Calculated properties

WLiNa2O3F3 (R3)
functional: PBEsol
volume: 12.5 Å³ per atom

Pd2V2Ta (Fmmm)
functional: r2SCAN
volume: 14.9 Å³ per atom

AgTi3N (P6_3/mmc)
functional: PBEsol
volume: 13.9 Å³ per atom

CuCdCl4·4H2O (P-1)
functional: r²SCAN+rVV10
volume: 12.3 Å³ per atom
measured: volume = 12.84 Å³/atom (299 K, diffraction)

Sc3Zn2Ga (P-3m1)
functional: r2SCAN
volume: 18.5 Å³ per atom

defect chalcopyrite Al2CdTe4
functional: HSEsol
volume: 31.8 Å³ per atom

Sn2PbLa3Li3 (P-62m)
functional: r2SCAN
volume: 27.8 Å³ per atom

CeNaS2 (R-3m)
functional: HSE06
volume: 25.0 Å³ per atom

ScGa5Al (P4/mmm)
functional: r2SCAN
volume: 18.2 Å³ per atom

AmFeSr2O6 (Fm-3m)
functional: r²SCAN+U
volume: 13.6 Å³ per atom

GaMn3Ti4 (P4/mmm)
functional: r2SCAN
volume: 14.1 Å³ per atom

triclinic CaGe2O5, +1% biaxial strain in the (100) plane
functional: HISS
volume: 11.4 Å³ per atom
measured: unstrained CaGe2O5 (P-1): volume = 11.35 Å³/atom (diffraction)